DFT results

At the r²SCAN+U level, WMnO4 in P21/c shows a largest sphere-integrated spin magnetic moment of 4.15 Bohr magnetons and a relative energy of the lowest-lying non-altermagnetic spin structure (lowest altermagnet taken as zero) of -5.6 meV per magnetic atom. Experimentally, WMnO4 (P2/c) has an ordered moment of 4.6 μB (for Mn, at a low temperature, by neutron powder diffraction, on a polycrystal).
At the r2SCAN meta-GGA level, RhCr4V5 in P4/mmm shows a net spin moment of 0.12 μB per atom.
At the r2SCAN meta-GGA level, a KCaBe2B2O6F(0001) slab in P-31c (Be-terminated, with BO3 beneath, from the bulk band edges) shows a surface IP of 7.01 eV.
At the HSE06 hybrid DFT level, ScPtNi2 in P4/mmm (at 10 GPa) shows a lowest q = 0 optical phonon frequency ν_opt (minus sign if imaginary) of 172.5 cm-1.
According to r2SCAN meta-GGA, ZnCuIrMg in F-43m has a plasma energy of 6.72 eV, an RMS Fermi velocity of 8.58 ×10⁵ m/s and a bulk resistivity × electron mean free path of 9.81 ×10⁻¹⁶ Ω m².
According to r2SCAN meta-GGA, Ga12RhMg6 in R-3 has a ρλ figure of merit along the worst transport axis of 19.0 ×10⁻¹⁶ Ω m².
At the PET-MAD-S 1.6+D3(BJ) (machine-learned potential) level, CuAu-ordered AlCuSe2 (+1.6% uniaxial strain along [110]) shows a lowest q = 0 optical phonon frequency ν_opt (minus sign if imaginary) of 67.34 cm-1.
According to GGA-PBEsol, AgIrSc2 in P4/mmm has a formation energy from the elements of -0.67 eV per atom.
According to r²SCAN+D3(BJ), Nb substituting for Ag (5-fold site) in Ag6SiSO8 in I41/amd (1 in 12) (remark: doubtful: the moment doesn't fit the electron count, so bands are partly filled on this k-mesh) has a net spin magnetisation per cell of 1.859 Bohr magnetons and a highest spin moment of any atom of 0.591 Bohr magnetons.
According to r2SCAN meta-GGA, AgPdMg4 in P4/mmm has a formation energy from the elements of -0.33 eV per atom.
According to HSE06 hybrid DFT, Rh2CoK3Se6 in C2/m has a calculated direct gap E_g^dir of 1.96 eV and a calculated band gap including spin-orbit coupling of 1.71 eV.
According to MACE-MPA-0 (machine-learned potential), NbC in Fm-3m (on the lattice of HfC) has a bulk elastic modulus of 194 GPa. Experimentally, unstrained NbC (NaCl type, Fm-3m) has a bulk modulus of 311 GPa.